| formula | space group | case | functional | remark | result | experiment |
|---|---|---|---|---|---|---|
| Ti$_2$VC$_2$N | I4mm, No. 107 | - | PBEsol | - | lowest q = 0 optical phonon frequency ν$_{opt}$ (minus sign if imaginary) 238.8 cm⁻¹ | - |
| Nb$_3$CAs | Pnma, No. 62 | - | r²SCAN | - | mean atomic volume 14.9 Å³/atom | - |
| Rh4CuAl3 | P4/mmm | - | r²SCAN | - | net magnetization 0.00 Bohr magnetons per atom | - |
| Cs$_2$Ge$_3$O$_7$ | P$\bar{4}$2$_1$m, No. 113 | - | r2SCAN+rVV10 | - | calculated density 4.66 g/cc; formation energy ΔE$_{cp}$ relative to the most competing phases 35 meV per atom; cohesive energy per atom 4.73 eV per atom | - |
| LiAl2 | I4/mmm | - | r²SCAN | - | mean atomic volume 16.5 Å³/atom | - |
| SnSi$_5$C$_6$ | P3m1, No. 156 | - | MACE-MPA-0 (machine-learned potential) | - | lowest q = 0 optical phonon frequency ν$_{opt}$ (minus sign if imaginary) 82.73 cm⁻¹ | - |
| Rb$_2$CdBr$_2$F$_2$ | I4/mmm, No. 139 | - | r2SCAN+rVV10 | - | net magnetization 0.00 Bohr magnetons per atom | - |
| Rh-Cu-Al compound RhCuAl$_2$ | P3m1, No. 156 | - | PBEsol | doubtful | N(E) within ~0.2 eV of E$_F$ 0.463 states/eV per atom | - |
| ordered In$_{0.75}$Al$_{0.25}$P | P$\bar{4}$m2, No. 115 | - | PBEsol | without LO-TO splitting | highest optical phonon frequency at Γ 406 cm⁻¹ | - |
| NaCl-type LaS | - | +2% (001) biaxial strain | PET-OMAD-S (machine-learned potential) | - | mean atomic volume 25.4 Å³/atom | unstrained LaS (Fm-3m): volume = 24.24 Å³/atom (diffraction) |
| Na$_2$InBr$_3$ (sodium indium bromide) | P4/nmm, No. 129 | - | r2SCAN+rVV10 | - | mean longitudinal optical phonon energy ħω_LO 18 meV; static dielectric constant ε$_0$ in the Fröhlich polaron model 14.6 | - |
| K3NbTe3Se | Pnma | - | HSE06 | - | computed E$_g$^dir 2.01 eV | - |
| TiSnSe4 | Imma | - | PBE | - | N(E) within ~0.4 eV of E$_F$ 0.348 states/eV per atom | - |
| TaVCN | P3m1 | - | PBEsol | - | mean atomic volume 9.9 Å³/atom | - |
| NaYOsH$_6$ (sodium yttrium osmium hydride) | F$\bar{4}$3m, No. 216 | - | G0W0@r2SCAN, before the exciton | - | one-shot GW bandgap before subtracting the exciton binding energy 4.38 eV | - |
| InVNAs | P3m1, No. 156 | - | LDA | doubtful | mean atomic volume 16.3 Å³/atom | - |